We ran r2SCAN on PtAgRu6 [P4/mmm, tetragonal] and found that its density is 13.38 g/cm³, its mean distance to the nearest neighbour is 2.690 Å, its lattice constant a is 3.831 Å, its lattice constant c is 7.688 Å and its mean distance from the Ru site to its 12 nearest neighbours is 2.712 Å.

When RbZnSn3 [Cmcm, orthorhombic] is calculated with r2SCAN, the density is 5.79 g/cm³, the energy above competing phases is 70 meV/atom, the cohesive energy is 2.55 eV/atom and the states at Fermi level is 0.27 per eV per atom.

We ran r2SCAN on Pt6Ge2Si [P-62m, hexagonal] and found that its mean Bader basin volume (Pt) is 17.5 Å³, its mean Bader basin volume (Ge) is 11.7 Å³ and its mean Bader basin volume (Si) is 8.0 Å³.

We ran r2SCAN+rVV10 on a-Ti–Pb–Nb–O (25 at.% Ti, 7 at.% Pb, 3.2 at.% Nb and 64.9 at.% O) (remark: a learned potential made the glass; this method failed its lab check; its conductivities tend to be low) and found that its Allen-Feldman thermal conductivity at 300 K is 0.896 W/(m K) and its thermal diffusivity at 300 K is 0.368 mm²/s.

When Na2SrO2 [P-3m1, trigonal] is calculated with PBEsol+D3, the calculated smallest direct gap is 2.848 eV.

When TlSrCrF6 [Imma, orthorhombic] is calculated with r2SCAN+U shifted to the HSE06 gap, the refractive index at long wavelengths is 1.59, the electronic permittivity is 2.52, the refractive index at 589 nm is 1.60, the birefringence at long wavelengths is 0.028, the birefringence at 589 nm is 0.029 and the Abbe number is 52.

Experiment gives SrO (Fm-3m) a volume of 17.19 Å³/atom (298 K, diffraction). When SrO [P63/mmc, hexagonal] is calculated with LDA, the volume is 16.1 Å³/atom.

When a (110) slab of CaGdTl2 [P4/mmm, tetragonal] is calculated with RPBE, the adsorption energy of whole N2 in RPBE is -0.22 eV.

When WTaRuNi [Pmmm, orthorhombic] is calculated with PBEsol, the bulk modulus is 277 GPa.

We ran HSE06 on Cd3S2Te [P3m1] and found that its calculated widest gap near the Fermi level is 0.751 eV and its calculated gap between filled and empty levels is 0.751 eV.

We ran r2SCAN on a (100) slab of antiperovskite MgCo3C (remark: on the MgCo side of (100), with the saddle 0.20 eV below the gas) and found that its barrier to splitting gaseous NH3 in r2SCAN is 0.00 eV.

We ran r2SCAN on Ca3LaPd8 [R3m] and found that its absorption of a small sphere in water (400 to 700 nm) is 18 μm²/μm³ and its absorption of a small sphere in water (700 to 1350 nm) is 4.7 μm²/μm³.